compound, space group, case, method, remark, magnetic moment [μB per atom], experimental value
V(OH)2, P-3m1, -, r2SCAN, -, 0.00, -
LaPtAl, P4/nmm, -, r2SCAN, -, 0.00, -
Ca2ZnBi2, Pmma, -, r2SCAN, -, 0.00, -
PaB6, Pm-3m, -, r2SCAN, -, 0.00, -
LiNbO3-type MnSnO3, -, -, r2SCAN, -, 0.00, -
AgSbSe2, R-3m, -, r2SCAN, -, 0.00, -
TlPb2BiTe4, C2/m, -, r2SCAN+rVV10, -, 0.00, -
TlP2N3F2, P321, -, r2SCAN, -, 0.00, -
NaMg3Tl3Pb, R-3m, -, r2SCAN, -, 0.00, -
LiAuF6, R-3, -, r2SCAN+rVV10, -, 0.00, -
T′-type La3Ni2O6, -, -, r2SCAN, the magnetic order is undecided, 0.00, -
NaSb(PO4)2, C2/m, -, r2SCAN+rVV10, -, 0.00, -
Sc2ZrS4, Cmmm, -, r2SCAN+rVV10, -, 0.00, -
LiEu2Ir, Fm-3m, -, r2SCAN, -, 3.50, -
AlVO4, C2221, -, r2SCAN, -, 0.00, -
Li2NiN, P4/mmm, -, r2SCAN, -, 0.00, -
PaCo2Be2, I4/mmm, -, r2SCAN, -, 0.00, -
CsCuCl3, P6122, -, r2SCAN+rVV10, the magnetic order is undecided, 0.20, -
PmMg16Al12, I-43m, -, r2SCAN, 4f moments left out, 0.00, -
Li6MgSiH4, I4/mmm, -, r2SCAN, -, 0.00, -
TaMo2N3, Pmn21, -, PBE, -, 0.00, -
Th3RuBe2Al3, P-62m, -, r2SCAN, -, 0.00, -
KTlHg3Se4, C2/m, -, r2SCAN+rVV10, -, 0.00, -
CH3BF2, P21/m, -, r2SCAN+D4, -, 0.00, -
Ba6In4Pb, P4/mmm, -, r2SCAN, -, 0.00, -
layered perovskite Sr2Nb2O7, Cmc21, -, r2SCAN, -, 0.00, -
hexagonal Cd(OH)2, -, -, r2SCAN+rVV10, -, 0.00, -
Sr2TiO3F2, P4/nmm, -, r2SCAN, -, 0.00, -
HfV3N4, P4/mmm, on the lattice of HfTi3N4, PBEsol, -, 0.11, -
CoPd, R-3m, 2 + 2 superlattice, PBE, -, 1.05, "CoPd (alloy, Fm-3m): saturation moment per atom = 1.165 μB (magnetic induction)"
HfRuSb, P-62m, -, r2SCAN, -, 0.00, -
Cd2SiTe4, I-4, -, r2SCAN, -, 0.00, -